When the Ta-Rh compound TaRh in Pmma, no. 51 is calculated with PBEsol+SOC (remark: without LO-TO splitting), the highest-frequency Γ mode without LO–TO splitting is 200 1/cm.
When GeSc₂Te₄ in C2/m, no. 12 is calculated with DFT (r2SCAN) (remark: without LO-TO splitting), the highest-frequency Γ mode without LO–TO splitting is 243 1/cm.
When rhombohedral alite (Ca₃O₅Si) is calculated with DFT (r2SCAN) (remark: without LO-TO splitting), the highest-frequency Γ mode without LO–TO splitting is 971 1/cm.
When PtPd2 in P-3m1 (+3% biaxial strain in the (0001) plane, other dimensions held) is calculated with EAM (force field) (remark: without LO-TO splitting), the highest-frequency Γ mode without LO–TO splitting is 167 1/cm.
When Ba2SrB2O6 in C2/m is calculated with DFT-PBEsol (remark: without LO-TO splitting), the highest-frequency Γ mode without LO–TO splitting is 1219 1/cm.
We ran hybrid DFT (HSE06) on Li₃PTe₄ in P-43m, no. 215 (remark: without LO-TO splitting) and found that its highest-frequency Γ mode without LO–TO splitting is 397 1/cm.
When the Al-Zr-Ta compound AlZrTa in Cmme, no. 67 is calculated with DFT-PBEsol (remark: without LO-TO splitting), the highest-frequency Γ mode without LO–TO splitting is 317 1/cm.
We ran PET-MAD-S 1.6+D3(BJ) (machine-learned potential) on RbK₄AuP₂ (rubidium potassium gold phosphide) in R-3m, no. 166 (remark: without LO-TO splitting) and found that its highest-frequency Γ mode without LO–TO splitting is 310 1/cm.
We ran r²SCAN+D4 on Li₂O (lithium oxide) in Fm-3m, no. 225 (remark: without LO-TO splitting) and found that its highest-frequency Γ mode without LO–TO splitting is 551 1/cm. When it is measured, the highest zone-centre phonon is 520 cm⁻¹ (antifluorite, powder, Raman spectroscopy).
We ran DFT (r2SCAN) on CuGaF₅ (copper gallium fluoride) in Immm, no. 71 (remark: has imaginary modes; without LO-TO splitting) and found that its highest-frequency Γ mode without LO–TO splitting is 668 1/cm.
We ran DFT (r2SCAN) on BiAlO₄ (bismuth aluminum oxide) in Cmmm, no. 65 (remark: without LO-TO splitting) and found that its highest-frequency Γ mode without LO–TO splitting is 722 1/cm.
When NaCaHgSb in F-43m is calculated with PET-OMAD-S (machine-learned potential) (remark: without LO-TO splitting), the highest-frequency Γ mode without LO–TO splitting is 167 1/cm.